DFT results

Sr₃Fe₂HfO₉ (P3̄m1); HSE06; theoretical bandgap energy 0.00 eV
Na₃Co₂NiGeAs₂ (Pmmn), treated as non-magnetic; r2SCAN; theoretical bandgap energy 0.00 eV
Hf₃SSe₃Te₂ (Cm), biaxially strained by -1.6% in the (100) plane; HSE06+D3(BJ); theoretical bandgap energy 0.28 eV
alpha′-Ag₃In, strained +1.12% in shear between [001] and [110]; HSE06; theoretical bandgap energy 0.00 eV
CsGeF₃ (R3c); HSE06@PBE; theoretical bandgap energy 5.42 eV
Ta₂NiS₅ (Cmcm); HSE06; theoretical bandgap energy 0.43 eV [experiment: band gap = 0.3 eV (single crystal, 15 K, electronic Raman scattering)]
BiSbTe₂Br₂ (Pm); GLLB-SC; theoretical bandgap energy 1.80 eV
NbVRuC (P6̄m2); optB88-vdW; theoretical bandgap energy 0.00 eV
YPo (Fm-3m); r2SCAN+rVV10; theoretical bandgap energy 0.00 eV
Ag4Cd2Si2SeSTe6 (P1); PBE0; theoretical bandgap energy 1.69 eV
Ag₂HgSnSe₂S₂ (Pc); HSE06; theoretical bandgap energy 1.00 eV
trigonal FeGa₂S₄; HSE06; theoretical bandgap energy 1.86 eV
V₂Al₃ (C2/m); HSE12; theoretical bandgap energy 0.00 eV
Sc8PtAl2 (Immm); r2SCAN; theoretical bandgap energy 0.00 eV
Mn2Mo3O8 (P63mc), on the r2SCAN+U structure; LC-ωPBE; theoretical bandgap energy 8.00 eV
TlHg₃Sb₂Br₃ (Pbcm); HSE06; theoretical bandgap energy 1.55 eV
Co₂NiAl (P4/mmm), under 3 GPa; HSE06; theoretical bandgap energy 0.00 eV
AlB2-type YB2 (P6/mmm), (10-11) surface, 20.5 Å film; HSE06; theoretical bandgap energy 0.00 eV [experiment: bulk YB2 (P6/mmm): band gap = 0 eV (metallic, no gap)]
Zn4AlGa3O10 (Fmm2); DD-RSH-CAM; theoretical bandgap energy 3.72 eV
Ag₃AsSe₄ (Pmn2₁); an optimally tuned hybrid with spin-orbit coupling; theoretical bandgap energy 0.98 eV
LaPt₃ (Pm3̄m); r2SCAN; theoretical bandgap energy 0.00 eV
kagome-staircase Mn₃V₂O₈; r2SCAN+U; theoretical bandgap energy 2.02 eV
C12H14Cl6N2Pu (P-1); r2SCAN+rVV10; theoretical bandgap energy 1.23 eV
TeO₃ (R3̄c); HSE06; theoretical bandgap energy 3.01 eV [experiment: band gap = 3.25 eV (VF3-type rhombohedral (phase I, beta-TeO3), powder)]